First-principles data

δ′-NbN, +2.4% biaxial strain in (0001), no Poisson relaxation by DFT-PBEsol => intrinsic resistivity at 300 K 17.3 μΩ-cm [lab value: unstrained NbN (cubic, Fm-3m): resistivity = 58 μΩ cm]
GeAs2 (space group Pnma) by a fit to the RPA's screening (on r2SCAN's bands) => reciprocal screening length 1.20 Å⁻¹
RhCuAl4 (space group P4/mmm) by DFT (LDA) => density of states N(E) averaged over approximately EF ± 0.2 eV 0.454 states/eV per atom
BaMnSi2O6 (space group C2/c) by r2SCAN+U => crystallographic density Dx 4.46 g/cc, energy above the convex hull of competing phases 25 meV/atom
Mg(IO3)2 (space group P2_1) by an optimally tuned hybrid with spin-orbit coupling => theoretical energy gap 5.98 eV
BeHgS2 (space group R3m) by DFT-PBEsol (remark: without LO-TO splitting) => highest optical phonon frequency at Γ 591 cm-1
VNbCS (space group R3m) by PW91 => theoretical energy gap 0.00 eV
zinc-blende GaP (space group F-43m), -1.5% biaxial strain in the (001) plane by DFT-PBEsol (remark: without LO-TO splitting) => highest optical phonon frequency at Γ 365 cm-1 [lab value: unstrained GaP (F-43m): highest zone-centre phonon = 364.8 cm⁻¹ (far-infrared ellipsometry)]
K2AgSb (space group P6_3/mmc) by r2SCAN+rVV10 => heat of formation -0.39 eV/atom
BaBePH (space group P3m1) by DFT-HSE06 => theoretical smallest valence-to-conduction band separation at the same k-point 2.77 eV
Sr5Cu6ThO12 (space group C2/m) by DFT-r2SCAN => heat of formation -2.09 eV/atom
Sr4TeO3 (space group Pm-3m) by DFT-PBEsol (remark: doubtful: the cell and its end members may not have kept one structure) => energy relative to the composition-weighted average of SrO and SrTe in their Fm-3m forms 591.4 meV/atom
KIO3 (space group R3c) by DFT-r2SCAN => crystallographic density Dx 4.00 g/cc, cohesion energy 3.12 eV/atom [lab value: KIO3 (P1): density = 3.979 g/cm³]
La4ThP3S2 (space group I4/mmm) by DFT-r2SCAN => heat of formation -2.08 eV/atom
AlB2-type VB2, shear strain of +4.5% between the [0001] and [11-20] directions by DFT-PBEsol => intrinsic resistivity at 300 K 7.9 μΩ-cm [lab value: unstrained VB2 (P6/mmm): resistivity = 23 μΩ cm (298 K)]
rhombohedral MoS2, 2D sheet, 2-layer-thick film by PET-OMAD-S+D3(BJ) (machine-learned potential) => energy of cleavage 0.92 J/m²
BiSbIBr5, 2D sheet by PET-OMAD-S+D3(BJ) (machine-learned potential) => heat of formation -0.80 eV/atom
hcp Mg (space group P6_3/mmc), (10-10)-plane biaxial strain: +1.5% by DFT-PBE => cell volume per atom 23.1 Å3/atom [lab value: unstrained Mg (P63/mmc): volume = 23.24 Å³/atom (diffraction)]
beta-brass (CuZn) (space group Pm-3m) by DFT-PBEsol => cell volume per atom 12.3 Å3/atom [lab value: volume = 12.77 Å³/atom (diffraction)]
cubic perovskite BaNbO3 (space group Pm-3m) by DFT-r2SCAN => magnetic moment 0.00 μB/atom
ordered Sn0.5Si0.5O2 (space group I-4) by mBJ => electron band mass 0.86 m_0
ThFeNi2Pt2 (space group Cmmm) by DFT-r2SCAN => heat of formation -0.68 eV/atom
HfCuAl (space group Cmcm) by DFT-r2SCAN => largest site-resolved magnetic moment 0.48 μ_B, magnetisation μ0M 0.22 T, Fermi-level spin polarization magnitude 5 %, energy of the lowest non-ferromagnetic order relative to the ferromagnetic state 2 meV per magnetic atom
beta-NaN3 by DFT (LDA) => theoretical energy gap 3.61 eV
Zn7BeSi4O16 (space group P2) by DFT-r2SCAN (remark: without LO-TO splitting) => highest optical phonon frequency at Γ 966 cm-1
Na2MgSiS4 (space group I-4) by DFT-r2SCAN (remark: without LO-TO splitting) => highest optical phonon frequency at Γ 517 cm-1
ordered TlBr0.5Cl0.5 (space group Pmn2_1) by G0W0 with spin-orbit coupling => theoretical energy gap 3.68 eV
Ir2ZnAl (space group P4/mmm) by PBEsol, harmonic => mean force constant of Zn (PBEsol) 165 N/m
Pd3As (space group I-4) by DFT-PBE => crystallographic density Dx 10.44 g/cc, energy above the convex hull of competing phases -25 meV/atom, cohesion energy 3.88 eV/atom, D(EF) 0.41 per eV per atom [lab value: density = 10.91 g/cm³ (Fe3P type, X-ray density)]
Ba2AlSi3 (space group P3m1) by DFT-r2SCAN => magnetic moment 0.00 μB/atom
CaMg2As2 (space group P-3m1), +0.75% biaxial strain in the (0001) plane by PET-MAD-S 1.6 (machine-learned potential) => cell volume per atom 23.6 Å3/atom [lab value: unstrained CaMg2As2 (P-3m1): volume = 23.26 Å³/atom (diffraction)]
zinc-blende NaCl by DFT-HSE06 => theoretical energy gap 6.29 eV [lab value: NaCl (Fm-3m): band gap = 9.0 eV (approximate, optical absorption)]